When bulk InP (F-43m) is measured, the band gap is 1.35 eV (300 K). Within WC, the (110) surface of zinc-blende InP in F-43m (film thickness 18.7 Å) is found to have a computed direct band gap of 0.902 eV.

Within r2SCAN with independent particles and r2SCAN's gap, where absorption reaches 1 per μm, Ba3Zn2As2O2 in C2/m (remark: by direct transitions alone, 0.26 eV above the indirect gap) is found to have an E(α = 1 μm⁻¹) of 1.09 eV.

Cs2Li2NiO4 in P-1 was studied in r2SCAN+rVV10, where its density equals 4.27 g/cm^3, its formation energy with respect to competing phases equals 152 meV atom⁻¹ and its E_coh equals 3.76 eV/atom.

In the lab, UO3 (P-3m1) shows a band gap of 2.26 eV (film, UV-vis spectroscopy). Within HSE, alpha-UO3 in P-3m1 is found to have a computed bandgap energy of 3.05 eV.